{"formula": "orthorhombic Sn2GeSi", "sg": "Fmm2", "xc": "PBEsol", "lowest ω_opt(Γ) (< 0 if imaginary) [cm-1]": 49.88}
{"formula": "O3-NaScO2", "sg": "R-3m", "xc": "r2SCAN", "F_vib(50 K) [meV atom⁻¹]": 62, "F_vib(100 K) [meV atom⁻¹]": 61, "F_vib(200 K) [meV atom⁻¹]": 54, "F_vib(298 K) [meV atom⁻¹]": 39, "F_vib(600 K) [meV atom⁻¹]": -44, "F_vib(1000 K) [meV atom⁻¹]": -210}
{"formula": "monoclinic Sr-Pd-Ag compound Sr4PdAg2", "sg": "C2/m", "xc": "r2SCAN", "ε1 at 633 nm": -7.1, "ε″(633 nm)": 8.6}
{"formula": "orthorhombic strontium calcium germanide (SrCaGe)", "sg": "Pnma", "xc": "HSEsol", "theoretical min. direct gap [eV]": 0.84, "theoretical density [g/cm^3]": 3.71, "decomposition energy (negative if stable) [meV atom⁻¹]": -30}
{"formula": "rhombohedral InGa3P2Sb2", "sg": "R3m", "case": "fixed InGa3As2Sb2 cell", "xc": "PBEsol", "lowest ω_opt(Γ) (< 0 if imaginary) [cm-1]": 32.13}
{"formula": "monoclinic magnesium selenide (MgSe2)", "sg": "C2/m", "xc": "r²SCAN+rVV10", "mean atomic volume [Å³ per atom]": 24.3}
{"formula": "rhombohedral Rh-Pt-Al compound RhPt3Al4", "sg": "R3", "case": "neutral vacant aluminum site (Va_Al) (next to 6 Al, 6 Pt and 1 Rh), pure-element reservoirs, 32-atom supercell", "xc": "r²SCAN+SOC", "remark": "doubtful: it includes the strain energy of another functional's geometry", "defect formation energy [eV]": 3.03}
{"formula": "orthorhombic rubidium nickel protactinium selenide (RbNiPaSe3)", "sg": "Cmcm", "xc": "HSE06", "theoretical VBM–CBM gap [eV]": 1.38}
{"formula": "ZrO2 glass", "case": "vacant oxygen site (Va_O)", "xc": "HSE06", "remark": "this method missed its lab check; a learned potential made the glass; only 2 of 12 sites gave a value", "trap level σ over sites (vertical transition 0 → -1, energies from Ev) [eV]": 0.03, "trap level σ over sites (vertical transition -1 → -2, energies from Ev) [eV]": 0.11}
{"formula": "Zr6FeSe2", "sg": "P-62m", "xc": "r2SCAN", "net magnetic moment μ [μB/atom]": 0.13}
{"formula": "orthorhombic lead copper oxide (PbCu2O3)", "sg": "Pmmn", "xc": "HSE06", "remark": "doubtful: it relaxed to a cell whose proportions differ from the given one's by over 8%", "mean atomic volume [Å³ per atom]": 16.0}
{"formula": "monoclinic NH4BAsO4F", "sg": "Cc", "xc": "r²SCAN and r²SCAN+rVV10", "remark": "signs depend on the cell's orientation", "r31^el [pm/V]": 0.49, "r42^el [pm/V]": 0.50, "r33^el [pm/V]": 0.18, "r53^el [pm/V]": 0.48, "r21^el [pm/V]": -0.78, "r62^el [pm/V]": -0.79}
{"formula": "rhombohedral palladium platinum fluoride (PdPtF6)", "sg": "R-3", "case": "uniaxial strain ε = +0.5% along [0001]", "xc": "PBEsol", "mean atomic volume [Å³ per atom]": 13.4, "measured": "unstrained PdPtF6 (R-3): volume 13.11 Å³/atom (diffraction)"}
{"formula": "rhombohedral yttrium zirconium phosphide (YZrP2)", "sg": "R-3m", "xc": "PBEsol", "lowest ω_opt(Γ) (< 0 if imaginary) [cm-1]": 148.8}
{"formula": "CsCdTlCl6", "sg": "P312", "case": "(11-20) surface, 10.2 Å film", "xc": "HSE06", "surface ionization potential (IP) [eV]": 8.18}
{"formula": "cubic magnesium zinc selenide (MgZn3Se4)", "sg": "P-43m", "xc": "r2SCAN", "specific heat capacity at 300 K [J/(g K)]": 0.352}